Computed values

Formula & Space group & Case & Method & Result & expt. \\
\hline
rutile MgF2 & P42/mnm & (100) surface, 13.9 Å film & r2SCAN & computed minimum direct band gap 7.635 eV & bulk MgF2 (P42/mnm): band gap 12.0 eV \\
orthorhombic C4H10N2O4 & P212121, #19 & (001) biaxial strain, ε = -1% & HSE06+D3 & computed minimum direct band gap 6.723 eV; orientationally averaged effective hole mass (harmonic average) 4.734 m_e & unstrained C4H10N2O4 (P212121): optical gap 5.1 eV (single crystal, UV-vis absorbance and diffuse reflectance edge) \\
Ca2SiS4 & Fddd & - & r2SCAN & computed minimum direct band gap 3.172 eV & - \\
hexagonal As1 Cl1 Te1 & P63mc, #186 & - & HSE06+D3 & computed minimum direct band gap 1.876 eV & - \\